DFT results

Co6 Mo1 V1 (P4/mmm) | r²SCAN + spin-orbit coupling | κ (magnetic hardness): 0.61 | theoretical maximum energy product: 27 kJ/m³ | spin-only magnetisation: 0.37 T
FeMo3S4 (P-1), (001) surface, ending in Fe over S | DFT (r2SCAN) | on-site magnetic moment μ of the outermost Fe atoms: 3.15 μB
Cu1 O5 Sb2 Sr1 (P-1) | DFT (r2SCAN) | E_form: -1.74 eV per atom
Mg1 O6 Si2 Zn1 (001) (C2/c), 9.9 Å thick | rigid-ion Morse (force field) | surface energy per unit area: 1.62 J m-2
Ge2 Mo1 O6 (C2/c) | r²SCAN+U | largest atom-resolved magnetic moment: 1.07 μB | magnetic polarization J: 0.20 T | min(E_non-FM) − EFM: 1 meV per magnetic atom
RhTe2 (rhodium ditelluride) (Pa-3) | DFT (r2SCAN) | Rh 4d orbital occupancy per atom: 8.3 | occupied Rh 4d band centre relative to EF: -3.11 eV | Te 5s orbital occupancy per atom: 1.8 | occupied Te 5s band centre relative to EF: -12.34 eV | Te 5p orbital occupancy per atom: 4.0 | occupied Te 5p band centre relative to EF: -4.24 eV
Al8 La1 Sc3 (R3m) | DFT (r2SCAN) | principal EFG component Vzz at the La site: -4.18 ×10²¹ V/m² | EFG asymmetry parameter η at the La site: 0.00 | absolute value of the nuclear quadrupole coupling constant of lanthanum: 20.8 MHz | maximum lanthanum nuclear quadrupole resonance (NQR) frequency: 4.47 MHz
Co2 La2 Sn1 (C2/c) | DFT (r2SCAN) | 11 component of the elastic stiffness tensor in Voigt notation: 88.9 GPa | 12 component of the elastic stiffness tensor in Voigt notation: 38.7 GPa | 13 component of the elastic stiffness tensor in Voigt notation: 36.3 GPa | 22 component of the elastic stiffness tensor in Voigt notation: 93.1 GPa | 23 component of the elastic stiffness tensor in Voigt notation: 45.7 GPa | 33 component of the elastic stiffness tensor in Voigt notation: 110 GPa
Ca1 Pd1 Sc1 (P4/nmm) | DFT (r2SCAN) | L* value: 78 | color coordinate a*: 4 | CIELAB b* (+ yellow, − blue): 16 | C*ab: 16
Nb2 Os1 Tc1 (Fm-3m) | revTPSS | net magnetic moment μ: 0.00 μB per atom
β-tantalum (P42/mnm) | DFT (r2SCAN) | shear modulus: 65.7 GPa | Young's modulus E: 178 GPa | Poisson coefficient: 0.36 | density: 16.3 g/cm3 | bulk modulus B: 205 GPa | universal anisotropy index A^U: 0.36; vs expt.: density 16.326 g/cm³ (β); Ta (Im-3m): shear modulus 68.9 GPa (fiber), Poisson's ratio 0.35 (annealed); Ta (P42/mnm): Young's modulus 188 GPa (film, nanoindentation); Ta (phase not stated): bulk modulus 200 GPa (measurement temperature between 1 and 300 K)
Na2CO3 (sodium carbonate) (C2/m) | r²SCAN shifted to the HSE06 gap | direct absorption edge (α = 1 μm⁻¹): 7.23 eV | theoretical absorption threshold measured from the band-gap energy: 1.22 eV | direct absorption edge (α = 10 μm⁻¹): 8.29 eV | linear absorption coefficient (direct transitions, 589 nm): 0.00 per μm | photovoltaic efficiency limit of a 0.5 μm film from direct optical transitions: 0.0 %
Al1 Ni6 Sc5 (Immm) | DFT (r2SCAN) | reflectance at a wavelength of 450 nm: 38 % | reflectance at a wavelength of 550 nm: 35 % | reflectance at a wavelength of 633 nm: 40 % | reflectance at a wavelength of 650 nm: 42 %
half-Heusler ScAuSn (F-43m), Sb on Sn's site | r²SCAN with HSE06 band edges | charge-state transition level (+/0) referenced to the VBM: 0.29 eV | charge-state transition level (+/0) under the CBM: 0.02 eV
Al1 Sn3 V12 (Pmmm) | DFT (r2SCAN) | B0: 116 GPa
Cu3 O4 Si1 (I-42m) | spin-polarised G₀W₀@r²SCAN (with r²SCAN+U's spin-orbit coupling added) | exchange splitting of the conduction band edge from G0W0 on top of r2SCAN including spin-orbit coupling: 0.00 eV | onset of unoccupied d states measured from the conduction band bottom (G0W0+SOC, r2SCAN starting point): 0.00 eV